| formula | cell volume [Å³], measured |
|---|---|
| LaSbAu (P63/mmc, Z = 4, 295 K, diffraction) | 313.6 |
| ZnP2 (tetragonal, P43212, Z = 8) | 479.7 |
| CeMg3 (Fm-3m, Z = 4, diffraction) | 412.5 |
| (NH4)6Sb4F12(SO4)3 (trigonal, P3, 183 atoms per cell, single crystal, 153 K, X-ray diffraction) | 1879 |
| Cs3MgH5 (I4/mcm, 36 atoms per cell, diffraction) | 896.2 |
| NaH4C3N3O4 (P-1, Z = 2, 296 K, diffraction) | 299.1 |
| GdFeSi (P4/nmm, 6 atoms per cell, polycrystal, powder X-ray diffraction) | 109.3 |
| Zn3As2 (P42/nmc, Z = 8) | 817.4 |